| crystal | space group | system | method | remark | result | expt. |
|---|---|---|---|---|---|---|
| Ge3 N8 Si3 | R3, no. 146 | ε_biax = +1.5% in the (0001) plane | DFT (PBE) | - | ε_⊥ (normal to the (0001) plane) -0.665 % | - |
| Ni-Zn compound Ni2Zn3 | I4/mmm, no. 139 | - | DFT (r2SCAN) | - | computed band-gap energy 0.0 eV | - |
| Pr-Mg-Bi compound Pr2Mg7Bi6 | P3m1, no. 156 | - | DFT (r2SCAN) | - | D_calc 6.32 g cm⁻³; total density of states (TDOS) at E_F 0.354 per eV per atom | - |
| SrZn2N2 | P-3m1 | - | r2SCANh | - | V/N 13 Å³ per atom | - |
| Sr2Mg17 | R-3m | - | DFT (r2SCAN) | - | D_calc 2.00 g cm⁻³; energy relative to competing phases -10 meV per atom; cohesive energy E_c 1.77 eV per atom; total density of states (TDOS) at E_F 0.46 per eV per atom | - |
| SrPrCrO4 (strontium praseodymium chromium oxide) | I4mm, no. 107 | - | DFT (r2SCAN) | 4f moments left out | maximum atomic magnetic moment μ_max 2.28 μ_B; volume magnetization μ_0M 0.00 T; energy gain of the FM state over the most stable alternative spin configuration -99 meV per magnetic atom | - |
| lead tellurite | R3m, no. 160 | - | hybrid DFT (HSE06) | - | V/N 21 Å³ per atom | PbTeO3 (C2/c): volume 17.46 Å³/atom (295 K, diffraction) |
| Ca3Co2Al4Si7 (calcium cobalt aluminum silicide) | P-3m1, no. 164 | - | DFT (r2SCAN) | - | formation energy from the elements -0.4 eV per atom | - |
| SbGa3P4 | I-42m | - | DFT (PBEsol) | - | DOS near E_F (about ±0.2 eV) 0.298 states/eV per atom | - |
| Cs7 Li2 O8 Si2 | P-1, no. 2 | - | DFT (PBE) | - | D_calc 2.80 g cm⁻³; energy relative to competing phases -5 meV per atom; cohesive energy E_c 4.17 eV per atom; total density of states (TDOS) at E_F 0.11 per eV per atom | - |
| Dy3GaS6 (dysprosium gallium sulfide) | Cmc21, no. 36 | - | DFT (r2SCAN) | 4f moments left out | net spin moment 0.0 μB per atom | - |
| Mg-Zn-Ga compound MgZnGa | P63mc, no. 186 | - | DFT (r2SCAN) | - | V/N 18 Å³ per atom | - |
| NaLaFeH6 | F-43m | - | DFT (r2SCAN) | - | V/N 10 Å³ per atom | - |
| rubidium hexaiodostannate | Fm-3m, no. 225 | - | HSEsol | - | V/N 42 Å³ per atom | volume 43.36 Å³/atom (diffraction) |
| Br2 I1 K3 | P-6m2, no. 187 | - | DFT (PBEsol) | - | static dielectric constant ε_0 6 | - |
| alpha-tin | - | ε_biax = +1% in the (001) plane | DFT (PBEsol) | - | V/N 35 Å³ per atom | unstrained Sn (Fd-3m): volume 34.19 Å³/atom (diffraction) |
| Al1 Ba1 Ge1 H1 | P3m1, no. 156 | uniaxial [0001] strain of -1.6% | DFT (PBEsol) | - | cell parameter a 4.342 Å; unit-cell edge length c 5.021 Å; D_calc 4.820 g cm⁻³; average nearest-neighbor distance 2.148 Å; shortest center-to-vertex distance in the H coordination polyhedron 1.739 Å; longest H–X distance (X = first-shell neighbor) 1.739 Å | unstrained Al1 Ba1 Ge1 H1 (P3m1): a = 4.345 Å (powder diffraction) |
| C1 Li1 Se1 Y1 | C2/m, no. 12 | - | r2SCAN+rVV10 | - | formation energy from the elements -1.2 eV per atom | - |
| Pu2Pt3Ga | R-3m | - | DFT (PBE) | - | D_calc 16.60 g cm⁻³; energy relative to competing phases -9 meV per atom; cohesive energy E_c 5.16 eV per atom; total density of states (TDOS) at E_F 2.46 per eV per atom | - |
| Pt-Au-In compound PtAu8In | Cmmm, no. 65 | - | DFT (r2SCAN) | - | D_calc 17.86 g cm⁻³; energy relative to competing phases 28 meV per atom; cohesive energy E_c 3.64 eV per atom; total density of states (TDOS) at E_F 0.28 per eV per atom | - |
| 4H-ZnS | P63mc | started as P63mc | DFT (PBEsol) | - | wavenumber of the lowest-lying optical phonon at the Brillouin zone centre (negative if imaginary) 56.81 cm^-1 | - |
| 2H-silicon carbide | P63mc, no. 186 | at 20 gigapascals | DFT (PBEsol) | - | single-crystal elastic constant C33 649.9 GPa; single-crystal elastic constant C44 154.5 GPa; Hill-averaged Poisson ratio 0.231; polycrystalline P-wave velocity 12.65 km/s; transverse acoustic velocity v_T in polycrystalline form 7.484 km/s; Debye temperature (elastic) 1163 K | SiC (3C, F-43m) at ambient pressure: Debye temperature 1200 K; SiC (4H, P63mc) at ambient pressure: Poisson's ratio 0.14; SiC (phase not stated) at ambient pressure: longitudinal speed of sound 11800 m/s, or 11.8 km/s (ceramic, 1.8% porosity), transverse speed of sound 7750 m/s (ceramic, ultrasonic pulse-echo) |
| Cd2SiF6 | R3m | - | G0W0 with spin-orbit coupling | - | computed band-gap energy 4.5 eV | - |
| CuCoTe4 (copper cobalt telluride) | P21/c, no. 14 | - | r2SCAN+rVV10 | the magnetic order is undecided | maximum atomic magnetic moment μ_max 0.48 μ_B; volume magnetization μ_0M 0.02 T; abs((N_↑ − N_↓)/(N_↑ + N_↓)) at E_F 34 %; energy gain of the FM state over the most stable alternative spin configuration 5 meV per magnetic atom | - |
| YLu2B6 (yttrium lutetium boride) | R-3m, no. 166 | - | DFT (PBEsol) | - | DOS near E_F (about ±0.4 eV) 0.295 states/eV per atom; Voigt–Reuss–Hill shear modulus 174.7 GPa; E_Hill 397.2 GPa; YB2–LuB2 mixing energy (P6/mmm endmembers as reference) 7.466 meV per atom; Hill-averaged Poisson ratio 0.137; polycrystalline P-wave velocity 7.083 km/s | - |
| GaAlN2 (gallium aluminum nitride) | P3m1, no. 156 | - | DFT (r2SCAN) | - | m_e* 0.25 m_e | - |
| V2CrB6 (vanadium chromium boride) | P6/mmm, no. 191 | - | DFT (PBEsol) | the magnetic order is undecided | net spin moment 0.0 μB per atom | - |
| Nb2NiB2 (niobium nickel boride) | P4/mbm, no. 127 | - | DFT (r2SCAN) | - | D_calc 7.86 g cm⁻³; energy relative to competing phases 71 meV per atom; cohesive energy E_c 6.61 eV per atom; total density of states (TDOS) at E_F 0.54 per eV per atom | - |
| C1 Si3 | Fmm2, no. 42 | - | DFT (PBEsol) | - | V/N 15 Å³ per atom | - |
| ScInGaN3 (scandium indium gallium nitride) | P3m1, no. 156 | ε_biax = +0.75% in the (0001) plane | hybrid DFT (HSE06) | - | computed min. direct gap 2.952 eV | - |
| lithium metaborate | P212121, no. 19 | gap: HSE06, wavelength: 193, thickness: 500 | DFT (r2SCAN) | - | computed E_P at the smallest direct gap 0.00 eV | - |
| Hg1 K2 N4 O12 | I-42m, no. 121 | - | r2SCANh | - | net spin moment 0.0 μB per atom | - |